Formula & Space group & Case & Theory & Remark & Result & experiment \\
\hline
CsAuTiSe₃ & C2/m & - & r2SCAN+rVV10 & - & size of the Ti NMR quadrupolar coupling CQ 14.9 MHz; highest Ti NQR frequency 3.18 MHz & - \\
InTe₂ & Cmcm & - & r2SCAN+rVV10 & - & NN In–Te separation 2.97 Å; dNN(Te–Te) 3.01 Å & - \\
crystalline Ni/HfSiO₄ interface, with 7 interfacial O atoms per nm² & - & - & r²SCAN & a learned potential made the glass; this method failed its lab check & metal gate effective work function 6.490 eV & - \\
Ac₅TlAl₅ & P6̄m2 & - & r²SCAN & - & per-atom electron population of the occupied Tl(6p) states 2.1; band center ε_6p − EF of occupied Tl states -1.28 eV; per-atom electron population of the occupied Al(3p) states 2.1; band center ε_3p − EF of occupied Al states -2.80 eV & - \\
gallium oxide & - & Niᵢ diffusion, β-phase, charge state +1, unpaired electrons: 1 & HSE & this method missed its lab check & migration energy along the [0 1 0] direction 0.08 eV & - \\
SrFeSbO₅ & C2/c & - & HSE & - & maximum absolute site-projected moment within Fe spheres 3.83 μB; maximum absolute site-projected moment within O spheres 0.14 μB & - \\
NbMnFeGe & F4̄3m & - & r²SCAN & - & NN Fe–Ge separation 2.61 Å; NN Nb–Mn separation 2.61 Å & - \\
Fe₂NiZnC & P4/mmm & parallel spin configuration & rMS-RPBEl & doubtful & mean atomic volume 10.9 A^3/atom & - \\
Ba₂SnTiO₆ & Fm3̄m & uniaxial strain ∥ [110]: -4.5%, transverse dimensions constant & GGA-PBEsol & - & computed bandgap 3.16 eV & - \\
4H-silicon carbide & - & beryllium-boron pair (Be_Si–B_C) & r²SCAN & B_C–Be_Si(+3) can rearrange into a lower defect; B_C–Be_Si(+2) can rearrange into a lower defect; B_C–Be_Si(+2) has rearranged away from the named sites; B_C–Be_Si can rearrange into a lower defect & (3+/2+) level relative to the valence band maximum -0.17 eV & - \\
Ag₂CuPO₄ & P1 & - & r²SCAN & - & Ag-projected mean phonon frequency 82 cm⁻¹; Cu-projected mean phonon frequency 170 cm⁻¹; P-projected mean phonon frequency 604 cm⁻¹; O-projected mean phonon frequency 474 cm⁻¹ & - \\
HgNp(SO4)2 & P-3m1 & - & r2SCAN+rVV10 & - & spacing between the uppermost valence band and the next one of like spin 0.00 eV & - \\
C2H10N2Se5 & P21212 & - & vdW-DF2 & - & computed bandgap 0.57 eV & - \\
V2Ni6Rh & C2/m & - & r²SCAN & - & NN V–Ni separation 2.45 Å; dNN(Ni–Ni) 2.46 Å; NN Ni–Rh separation 2.53 Å & - \\
NbO(AsO₄) & P4/n & fluorine dopant on an oxygen site, 2c site (0.25, 0.25, 0.73), most favorable growth conditions for this defect & r2SCAN with HSE06 band edges & further charges may be stable & E_f(q = +1, EF = E_VBM) -2.82 eV; E_f(q = 0, EF = E_VBM) 1.20 eV & - \\
CaCrF5 & P21/c & - & r2SCAN+U and HSE06 & - & high-frequency dielectric constant 2.18; ε_ionic 3.59; refractive index n 1.48; optical birefringence 0.014; electronic zero-frequency reflectivity R(0) 0.037; high-frequency polarizability α∞ 6.53 Å³ per formula unit & - \\
FeTi(PO₄)₂ & P2₁/m & - & r2SCAN+U & - & hull distance 26 meV per atom; crystallographic density Dx 3.41 g cm⁻³ & - \\
Sc₂HfN₂ & R3̄m & (101̄1) slab, top layer half a layer of Hf, then Sc & r²SCAN & - & γ_surf 2.25 J m⁻² & - \\
L12 CoPt₃ & - & - & B3LYP & - & second-order elastic constant C33 242 GPa; second-order elastic constant C44 88.2 GPa; second-order elastic constant C66 88.2 GPa & C44 102 GPa (L12 ordered (Cu3Au type), single crystal, 300 K, inelastic neutron scattering) \\
Sc₃Ag₂Al & Cmmm & - & r²SCAN & - & single-crystal elastic constant C44 53.6 GPa; single-crystal elastic constant C55 64.9 GPa; single-crystal elastic constant C66 15.9 GPa & - \\
L12 Fe₃Ga & Pm3̄m & +2% biaxial strain parallel to (001), zero out-of-plane strain & GGA-PBEsol & - & lowest Γ-point phonon frequency excluding acoustic modes (imaginary reported as negative) 177.8 cm⁻¹ & - \\
CsAuMgTe₂ & Cmme & biaxial ε∥ = +3%, (010) plane & HSE & - & longest Te bond length in the first coordination shell 2.841 Å; out-of-plane strain ε⊥ for the (010) orientation -2.246 % & - \\
Ca₄MnN₄ & P1̄ & - & r²SCAN & - & computed lowest direct bandgap 0.35 eV & - \\
Y₃ScO₆ & Cmc2₁ & temperature: 300 K & r²SCAN & - & median mean free path of heat-carrying phonons 39 nm; v_median of heat-carrying phonons 3.5 km/s; median phonon lifetime (heat-carrying modes) 8.5 ps & - \\